Simulation summary

* Pd4Sb12Sn in No. 204: r²SCAN+rVV10 bulk modulus K 82 GPa
* Ge2TeSe in Pm: r²SCAN+rVV10 vibrational free energy at 50 K 20 meV/atom, vibrational free energy at 100 K 13 meV/atom, vibrational free energy at 200 K -14 meV/atom, vibrational free energy at 298 K -53 meV/atom, vibrational free energy at 600 K -217 meV/atom, vibrational free energy at 1000 K -494 meV/atom
* α-CV2: OFR2 unit-cell edge length a 4.504 Å, unit cell dimension b 5.731 Å, cell length c 4.994 Å [measured: a = 4.57, b = 5.742, c = 5.026 Å (diffraction, on the paper's own axes)]
* BrClSn in No. 62, hole-type charge carriers: r²SCAN with spin–orbit coupling Seebeck coefficient α for a doping density of 1e+18/cm³ at 600 K 747 μV K⁻¹, Seebeck coefficient α for a doping density of 1e+19/cm³ at 600 K 549 μV K⁻¹, Seebeck coefficient α for a doping density of 1e+20/cm³ at 600 K 351 μV K⁻¹, Seebeck coefficient α for a doping density of 1e+21/cm³ at 600 K 160 μV K⁻¹
* InLaS3 in No. 62: r2SCAN rate of change of the band gap with pressure 2.7 meV/GPa, calculated change in band gap per unit volumetric strain -0.21 eV, calculated volume deformation potential of the minimum direct band gap -0.62 eV, incompressibility K 78.9 GPa
* α-AgGaO2 in No. 166, Ag_Ga: HSE06 zero-phonon line for hole capture in charge state -1 1.24 eV, lattice reorganization energy λ (h⁺ capture, initial q = -1) 0.69 eV, mean energy of the phonons coupled to hole capture by a centre of charge -1 46 meV, S (Huang–Rhys, lower bound) for h⁺ capture at q = -1 14.9, crossing-point barrier for nonradiative multiphonon hole capture by the center in charge state -1 0.11 eV, vertical emission energy for radiative hole capture by the -1 state 0.56 eV
* AlIrLi4O6 in No. 5: r2SCAN E_f -2.08 eV per atom
* Cu2GeHgS3Te in No. 8: r²SCAN with spin–orbit coupling (remark: The undoped crystal's own electrons and holes change the coefficient by 10 μV/K or more up to 10¹⁸ per cm³ at 300 K, up to 10¹⁹ at 600 K and up to 10²⁰ at 900 K, and the second set's often at heavier doping and lower temperature too. Those values, of which some even have their sign reversed, hang on the gap, and on giving electrons and holes the same relaxation time. r2SCAN usually makes a gap too narrow. HSE06 gives these bands a gap of 0.80 eV) Seebeck coefficient S (undoped, DOS scattering, 300 K) -294 μV K⁻¹, Seebeck coefficient S (undoped, DOS scattering, 600 K) -130 μV K⁻¹, Seebeck coefficient S (undoped, DOS scattering, 900 K) -92 μV K⁻¹
* Co2Nb3Si in No. 227: r2SCAN bulk modulus K 202 GPa
* NaLi2Sb in Fm-3m, at 300 K: r2SCAN phonon frequency below which 50% of the heat is carried for a grain size of 100 nm 76 1/cm, phonon frequency below which 90% of the heat is carried for a grain size of 100 nm 118 1/cm
* NbO4Pb2 in No. 139: PBEsol lowest Γ-point phonon frequency excluding acoustic modes (imaginary reported as negative) -37.31 1/cm
* CuGeNi3Si3 in No. 6: r²SCAN+rVV10 density 6.58 g/cc, decomposition energy (negative if stable) 102 meV/atom, cohesive energy 4.94 eV per atom, N(E_F) 0.29 per eV per atom